When Zr₄PdC₂ [Cmcm, orthorhombic] is calculated with r2SCAN meta-GGA, the atomic volume is 16.4 Å3/atom. We ran r2SCAN meta-GGA on La7YO12 [Pm] (-1.6% biaxial strain in the (001) plane) and found that its atomic volume is 15.2 Å3/atom. When Y3Mg3Pd2Pt [P-62m] is calculated with r2SCAN meta-GGA, the atomic volume is 21.6 Å3/atom. We ran r2SCAN+U on NiCrO₄ [Cmcm, orthorhombic] and found that its atomic volume is 11.6 Å3/atom. As measured, it has a volume of 11.57 Å³/atom (diffraction). When Na2MoF6 [P-31m] is calculated with DFT (PBEsol), the atomic volume is 13.6 Å3/atom. When fcc Au (uniaxially strained by -1.5% along [001]) is calculated with HISS, the atomic volume is 17.5 Å3/atom. When unstrained Au (Fm-3m) is measured, the volume is 16.88 Å³/atom (293 K, diffraction). When WTaGe2Si2 [Cm] is calculated with DFT (PBEsol), the atomic volume is 14.6 Å3/atom. We ran r2SCAN+rVV10 on C₁₄H₂₀O₃ [P1̄, triclinic] and found that its atomic volume is 8.1 Å3/atom. When YAgMgTe₃ [R3m, rhombohedral] is calculated with r2SCANh, the atomic volume is 32.5 Å3/atom. When SrAg2Te2 [P-3m1] is calculated with r2SCAN+rVV10, the atomic volume is 28.8 Å3/atom. When GaSn₃ [Cmcm, orthorhombic] is calculated with r2SCAN meta-GGA, the atomic volume is 26.5 Å3/atom. When Pt9Cu2Zn [P4/mmm] is calculated with r2SCAN meta-GGA, the atomic volume is 14.5 Å3/atom. When Y₂HfCu₄Ge₄ [Immm, orthorhombic] is calculated with r2SCAN meta-GGA, the atomic volume is 16.7 Å3/atom. When GeBi₂S₂Te₂ [Imm2, orthorhombic] is calculated with DFT (PBEsol), the atomic volume is 29.0 Å3/atom. When TaAsTe [Immm, orthorhombic] is calculated with DFT (PBEsol), the atomic volume is 20.5 Å3/atom. We ran r2SCAN meta-GGA on UPt₂Sn [P6₃/mmc, hexagonal] (remark: doubtful) and found that its atomic volume is 22.0 Å3/atom. When ScZr₇ [Fm3̄m, cubic] is calculated with r2SCAN meta-GGA, the atomic volume is 23.4 Å3/atom. When Zn₇Ga₃ [C2/m, monoclinic] is calculated with r2SCAN meta-GGA, the atomic volume is 15.7 Å3/atom. When InBi [P6̄m2, hexagonal] (uniaxially strained by -1% along [0001]) is calculated with r2SCAN+D3(BJ), the atomic volume is 28.9 Å3/atom. As measured, unstrained InBi (P4/nmm) has a volume of 29.88 Å³/atom (diffraction). When Rb3Sc2HfTe6 [C2/m] is calculated with r2SCAN+rVV10, the atomic volume is 33.0 Å3/atom. We ran r2SCAN meta-GGA on Ca₃CuZn₃ [C2/m, monoclinic] and found that its atomic volume is 23.2 Å3/atom. When Bi₂Sn₄Se₇ [C2/m, monoclinic] is calculated with r2SCAN+rVV10, the atomic volume is 28.4 Å3/atom. When Pd₉GaSn₂ [I4mm, tetragonal] is calculated with r2SCAN meta-GGA, the atomic volume is 15.6 Å3/atom. When HfZr₅N₃ [Cmmm, orthorhombic] is calculated with r2SCAN meta-GGA, the atomic volume is 16.0 Å3/atom. When VHg [R-3m] is calculated with AM05 (remark: not the ground state), the atomic volume is 16.8 Å3/atom. When Y₂MnIr₄Ge₃ [P4̄m2, tetragonal] is calculated with r2SCAN meta-GGA, the atomic volume is 17.7 Å3/atom. When K2LaYO4 [P2/m] is calculated with DFT (PBEsol), the atomic volume is 17.0 Å3/atom. When LaCu₃Rh₄O₁₂ [Im3̄, cubic] is calculated with r2SCAN meta-GGA, the atomic volume is 10.3 Å3/atom. When Mg₂NBr [R3̄m, rhombohedral] is calculated with DFT (PBEsol), the atomic volume is 15.1 Å3/atom. When Zr₂Rh₄In₃ [C2/m, monoclinic] is calculated with r2SCAN meta-GGA, the atomic volume is 17.5 Å3/atom. We ran r2SCAN meta-GGA on YNi₂AsN [Cmcm, orthorhombic] and found that its atomic volume is 13.4 Å3/atom. When BaCaGaGeN [P2₁/m, monoclinic] is calculated with r2SCAN meta-GGA, the atomic volume is 23.2 Å3/atom.